First-principles data

Task: estimate the r²SCAN+rVV10 result for SrCa2F in Fd-3m.
Answer: cell volume per atom 36.4 Å³/atom

In the lab, WTe2 (1T' monolayer, Pmn21) shows a band gap of 0.06 eV (monolayer, film, doped, ARPES).
Task: estimate the rVV10 result for a Cr_{W} center in 2H-tungsten telluride in P63/mmc (1 in 8).
Answer: calculated largest eigenvalue gap in the neighborhood of the Fermi level 0.572 eV and calculated energy separation between the highest filled and lowest empty states 0.572 eV

Task: estimate the HSE06 with spin–orbit coupling result for holes in GaAlAsP in R3m.
Answer: Seebeck coefficient (1e+18 cm⁻³ doping, 300 K) 455 μV K⁻¹, Seebeck coefficient (1e+19 cm⁻³ doping, 300 K) 271 μV K⁻¹, Seebeck coefficient (1e+20 cm⁻³ doping, 300 K) 130 μV K⁻¹ and Seebeck coefficient (1e+21 cm⁻³ doping, 300 K) 49 μV K⁻¹

Q: What does DFT (LDA) give for WPd2NiGe2 in P-4m2 (at 3 GPa)?
A: The calculated electronic band gap is 0.00 eV.

Q: What does DFT (r2SCAN) give for MgThN2 in Pnma?
A: The B/G is 1.91, the longitudinal sound velocity is 5.60 km s⁻¹, the speed of sound (transverse waves) is 3.11 km s⁻¹, the Debye sound velocity v_D is 3.46 km s⁻¹, the Debye temperature θ_D is 429 K and the κ_L,min is 1.1 W/mK.

Task: estimate the BLYP result for K2EuGeSe5 in P21/c (remark: it relaxed far from the starting structure; in its own antiferromagnetic order).
Answer: net spin moment 0.00 μB per atom

Task: estimate the DFT (r2SCAN) result for LiOsCl6 in R-3 (remark: doubtful).
Answer: harmonic average of the effective mass of holes over crystal directions 2.010 m₀

Task: estimate the r²SCAN+rVV10 result for RbCaNpBr6 in P-31c.
Answer: energy above the hull (EAH) 49 meV atom⁻¹, energy of cohesion 3.92 eV/atom, ρ 4.05 g/cm^3 and energy of formation including the spin-orbit interaction -2.022 eV/atom

Task: estimate the LAK result for a neutral v_{Ra} center in Ra2MnF6 in P-3m1 (27-atom cell) (remark: doubtful: the cell's symmetry or starting geometry may have kept it from a lower structure).
Answer: largest local spin magnetic moment μ_spin 4.029 μB

Task: estimate the DFT (r2SCAN) result for LuCo2Ge2 in I4/mmm.
Answer: lowest zone-center optical phonon frequency (negative if imaginary) 104.3 cm⁻¹

Task: estimate the r²SCAN shifted to the HSE06 gap result for Ca10Al6Si13N30 in P1.
Answer: direct absorption edge (α = 1 μm⁻¹) 4.37 eV, calculated absorption onset relative to the band gap 1.31 eV, direct absorption edge (α = 10 μm⁻¹) 5.48 eV, direct-transition absorption coefficient α(589 nm) 0.00 per μm and η_max of an ideal 0.5 μm thick solar cell (direct transitions only) 0.2 %

Q: What does r²SCAN+U give for Ni2GeO4 (nickel germanate) in Pnma?
A: The cell volume per atom is 10.7 Å³/atom.

Task: estimate the r²SCAN shifted to the HSE06 gap result for Rb3Cr(O2)4 in I-42m.
Answer: n(E ⊥ c) at 589 nm 1.79 and index of refraction along c at a wavelength of 589 nm 1.81

Q: What does mTASK give for the (010) surface of Mg3SeTe2 in Cc (6.7 Å film)?
A: The E_vac − E_CBM is 1.83 eV.

Task: estimate the DFT (r2SCAN) result for Sc2IrAu in P4/mmm.
Answer: electronic density of states at the Fermi level N(E_F) 0.47 per eV per atom

Q: What does r²SCAN with the gap of HSE06, with independent particles give for β-MnO2 in P42/mnm?
A: The extinction coefficient κ of the film at a wavelength of 365 nm is 0.83 and the film RI at 365 nm is 3.75.